Calculated properties

Formula & Symmetry & Case & Theory & Remark & Result & measured \\
\hline
hexagonal PuBr$_2$F & P6$_3$/mmc & - & r2SCAN+rVV10 & - & mean electron mass 21.00 electron masses & - \\
monoclinic Ca$_3$SeO$_6$ & P2$_1$/c & - & DFT-HSE06 & - & theoretical least direct gap 5.02 eV; theoretical band gap with spin-orbit coupling 4.81 eV & - \\
tetragonal CaFe$_2$P$_2$ & I4/mmm & - & DFT-r2SCAN & - & nearest neighbours (Fe–P) 2.26 Å; nearest neighbours (Ca–P) 3.10 Å & - \\
tetragonal Ag$_2$CdO$_4$ & I4$_1$/a & - & DFT-r2SCAN & - & electron density of states mass 3.0 m_e; effective density of conduction states at 300 K 1.3e+20 per cm³; distance to the next conduction band 0.75 eV; hole mass 5.0 m_e; hole density of states mass 15 m_e; effective density of valence states at 300 K 1.4e+21 per cm³ & - \\
rhombohedral ScGa$_2$AlO$_6$ & R-3 & - & DFT-HSE06 & - & density 4.998 g/cm³; mean distance to the nearest neighbour 1.919 Å; lattice constant a 5.102 Å; lattice constant c 13.59 Å; mean distance from the Sc site to its 6 nearest neighbours 2.101 Å & - \\
orthorhombic VCrNiIr & Pmmm & - & DFT-r2SCAN & - & sizes of spin moments (with spin-orbit coupling, V) 0.89 μB; sizes of spin moments (with spin-orbit coupling, Cr) 2.26 μB; net spin moment (with spin-orbit coupling) 1.39 μB per formula unit & - \\
cubic In$_7$GeIrO$_8$ & F-43m & In 3d5/2 core electrons & DFT-HSE06 & - & binding energy from the valence band top 440.58 eV & - \\
a-Ta$_{0.53}$Si$_{0.25}$Hf$_{0.22}$O$_{2.265}$ & - & - & r2SCAN+rVV10 & a learned potential made the glass & density 6.555 g/cm³; Young's modulus 95.972 GPa; mean coordination of the cations 5.271; mean bond length 1.921 Å; formation energy -3.132 eV/atom & - \\
orthorhombic BaCu$_2$GeS$_4$ & I222 & - & DFT (LDA) & - & volume 21.1 Å³ per atom & BaCu2GeS4 (P31): volume = 21.65 Å³/atom (diffraction) \\
monoclinic Mg$_2$CdZnTe$_4$ & Cm & - & DFT-r2SCAN & - & lowest optical phonon at the zone centre (negative if imaginary) 35.88 cm⁻¹; mean electronic relative permittivity 6.119; long-wavelength refractive index (mean over directions) 2.474 & - \\
C11H13FO4 & C2 & - & r2SCAN+rVV10 & - & energy above hull 228 meV/atom; cohesive energy 4.78 eV/atom; density 1.55 g/cm³ & - \\
tetragonal Mg$_{12}$AgIn$_3$ & P4/mmm & - & DFT-r2SCAN & - & resistivity times mean free path along worst axis 15.8 ×10⁻¹⁶ Ω m² & - \\
tetragonal WFe$_3$ & P4/mmm & - & BEEF-vdW & - & energy of formation 0.05 eV per atom & - \\
monoclinic As$_2$Te$_3$ (001) on a rhombohedral La$_2$GeI$_2$ (0001) substrate & - & - & r2SCAN+rVV10 & - & work of separation 0.220 J/m²; shortest distance across 3.64 Å; interface dipole -0.00761 eV & - \\
rutile SnO2 & P42/mnm & F on O's site next to In on Sn's site & DFT-HSE06 & - & net spin moment (charge +1) 1 μB; net spin moment (charge 0) 0 μB & - \\
monoclinic Mg$_{16}$MnAl$_{12}$ & Cm & - & DFT-r2SCAN & - & states at the Fermi level 0.32 per eV per atom & - \\